| Crystal | Symmetry | Case | experiment | Method | Remark | Result |
|---|---|---|---|---|---|---|
| Sr2SnS4 | Ama2 | Sn vacancy, in the growth that favours it most | - | r2SCAN+rVV10 with HSE06 band edges | further charges may be stable | ΔEf(q = -3) with the Fermi energy at the VBM 9.69 eV; ΔEf(q = -4) with the Fermi energy at the VBM 12.41 eV |
| Rb₂MgH₄ | I4/mmm | - | - | DFT-LDA | doubtful | hole effective mass (harmonic mean over directions) 1.329 m₀ |
| GeSe(100) on PbO(100) | - | - | - | r2SCAN+rVV10 | - | separation work 0.35 J m-2; minimum interfacial distance 3.45 Å; potential step due to the interface dipole 0.29 eV |
| Sr₂MgWO₆ | I4/m | Sr_Mg center | - | r2SCAN with HSE06 band edges | - | trap level Et − Ev (+1/0) 1.03 eV; trap depth Ec − Et (+1/0) 3.43 eV |
| Ce(PO4)Cl | C2/m | - | - | r2SCAN meta-GGA | - | Cl quadrupolar coupling constant CQ (absolute value) 10.3 MHz; highest-frequency Cl NQR line 5.65 MHz |
| YCu₆Ga₄ | P6̄m2 | - | - | r2SCAN meta-GGA | - | E_f -0.25 eV atom⁻¹ |
| PbZr₃O₇ | P2₁/m | electrons | - | HSE06 + spin-orbit coupling | - | thermopower S with 1e+18 carriers/cm³ at 300 K -525 μV K⁻¹; thermopower S with 1e+19 carriers/cm³ at 300 K -329 μV K⁻¹; thermopower S with 1e+20 carriers/cm³ at 300 K -150 μV K⁻¹; thermopower S with 1e+21 carriers/cm³ at 300 K -28 μV K⁻¹ |
| Sn₃SeS₅ | P3m1 | - | - | rVV10 | - | volume 24.1 A^3/atom |
| Ta2MoPt | P4/mmm | - | - | MACE-MPA-0 (machine-learned potential) | without LO-TO splitting | highest-frequency Γ mode without LO–TO splitting 180 cm-1 |
| Cs₃PaSe₈ | I4̄2m | - | - | r2SCAN+rVV10 | - | barycentre of the filled part of the Se 4p band referenced to the valence band edge Ev -2.39 eV |
| CsKNa₂Te₂(101̄0) surface | P3̄m1 | film 18.5 angstroms in thickness | - | DFT (PBEsol) | - | specific surface energy 0.50 J m-2 |
| BaAl₂As₂ | P2₁/c | - | - | r2SCAN+rVV10 | without LO-TO splitting | highest-frequency Γ mode without LO–TO splitting 387 cm-1 |
| YAg(SO₄)₂ | R3̄ | - | - | r2SCAN meta-GGA | - | distance to the convex hull 51 meV per atom; crystal binding energy relative to isolated atoms 4.86 eV atom⁻¹; crystallographic density Dx 4.17 g/cm^3 |
| KAg2PS4 | I-42m | - | - | r2SCAN meta-GGA | - | C11 71.1 GPa; C12 47.9 GPa; C13 34.0 GPa; C33 38.7 GPa; C44 16.4 GPa; C66 25.7 GPa |
| Hf5TiS6 | P-62m | +2% biaxial strain in the (0001) plane | - | r2SCAN meta-GGA | - | volume 17.3 A^3/atom |
| TlGaTe₂ | I4/mcm | - | volume 30.48 Å³/atom (diffraction) | MS2 | - | volume 30.1 A^3/atom |
| PdInBi₃ | C2/m | - | - | r2SCAN+rVV10 | - | bare Drude plasma energy 4.29 eV; lowest of the three principal unscreened plasma energies 3.56 eV; energy of the lowest plasmon mode 11.53 eV; localised surface plasmon Q factor (−ε1/ε2) for 633 nm light 0.40; solar energy absorption of an opaque layer 30 %; VLT (10 nm film) 14 % |
| Ba₄Ru₃O₁₀ | Cmce | - | - | rVV10 | - | aggregate shear modulus 44.3 GPa; Young's modulus (isotropic average) 116 GPa; effective isotropic Poisson ratio 0.315; stiffness matrix element C11 172 GPa; stiffness matrix element C12 73.5 GPa; stiffness matrix element C13 67.4 GPa |
| Mg₂Si₀.₇₄₃Sn₀.₂₅₇ | Fm3̄m | random alloy | - | HSE06 hybrid DFT | - | calculated electronic band gap Eg with SOC included 0.45 eV; calculated bowing parameter b of the energy gap -0.24 eV |
| Y₃Cu₁₁ | Immm | - | - | r2SCAN meta-GGA | - | ε′(633 nm) -7.5; imaginary part of the dielectric constant at a wavelength of 633 nm 13 |
| Y₂CTe | P6₃/mmc | - | - | r2SCAN meta-GGA | without scattering by electrons; metallic, and in good metals electrons carry most of the heat; the lattice part leaves out scattering by electrons, so may be too high | r2SCAN phonon thermal conductivity in the a direction at 300 K from Boltzmann transport theory 5.31 W/m-K; lattice thermal conductivity along the b axis at 300 K (BTE, r2SCAN) 5.31 W/m-K; lattice thermal conductivity κL in the c direction at 300 K from the phonon BTE with the r2SCAN functional 6.06 W/m-K; κL (avg., isotopically pure, 300 K, r2SCAN-BTE) 5.66 W/m-K; largest eigenvalue of κ_lat (r2SCAN, phonon BTE, T = 300 K) 6.06 W/m-K |
| Zr₃GeO₈(001) on ZrS₃(001) | - | - | - | r2SCAN+rVV10 | - | separation work 0.35 J m-2; minimum interfacial distance 3.15 Å |
| anti-CdI2-type Ta₂C | - | Ga_Ta center, 5.56% Ga-doped | - | r2SCAN meta-GGA | - | unit-cell edge length a 3.105 Å; lattice constant c 4.945 Å; mean dopant-site bond length (CN = 3) 2.414 Å; lattice volume change on a per-atom basis -0.281 % |
| V₆MoFe | Cmmm | - | - | r2SCAN meta-GGA | - | width of the energy range where the principal components of Re ε differ in sign 0.00 eV; average interband contribution to Im(ε) in the 800–2500 nm range 52 |
| K₃NiNp₂O₉ | P3m1 | - | - | r2SCAN+U | - | net magnetic moment μ 0.00 Bohr magnetons per atom |
| BaMoON₂ | C222₁ | - | - | r2SCAN meta-GGA | - | distance to the convex hull 0.0 meV per atom; crystal binding energy relative to isolated atoms 5.48 eV atom⁻¹; crystallographic density Dx 6.41 g/cm^3 |
| Ba₂TaSnO₆ | P4/mmm | under an applied pressure of 12 GPa | - | HSE06 hybrid DFT | - | electronic density of states near the Fermi level (within about 0.2 eV) 0.218 states/eV per atom |
| Fe₂SnBr₈ | C2/m | 119Sn Mössbauer spectrum | - | r2SCAN+rVV10 | - | isomeric shift of Sn referred to CaSnO₃ or SnO₂ 3.98 mm/s; quadrupole splitting ΔEQ of Sn 0.20 mm/s; Vzz at the Sn nucleus -2.24 ×10²¹ V/m²; quadrupole asymmetry parameter for tin 0.77 |
| KGdTe₂ | R3̄m | temp. 300 K | - | r2SCAN+rVV10 | - | κL ∥ a (within one 100 nm grain) 3.0 W/m-K; lattice thermal conductivity κL of an individual 100 nm crystallite along the b axis 3.0 W/m-K; κL ∥ c (within one 100 nm grain) 1.6 W/m-K |
| Ca₂HfZrO₆ | P2₁/c | - | - | G0W0 with spin-orbit coupling | - | calculated band gap Eg 6.52 eV |
| beta-PtO2 | Pnnm | interstitial Pt, in equilibrium with the phases into which the crystal would decompose | - | r2SCAN with HSE06 band edges | further charges may be stable | defect formation energy with EF halfway between the VBM and CBM 5.00 eV |
| Li₂Th(AsO₄)₂ | P2₁/c | - | - | r2SCAN meta-GGA | - | effective mass of holes in the b direction 13 m₀; effective hole mass along a direction tilted 6° from the normal to the a–b plane 16 m₀; effective hole mass along a direction 6° from the a axis 22 m₀ |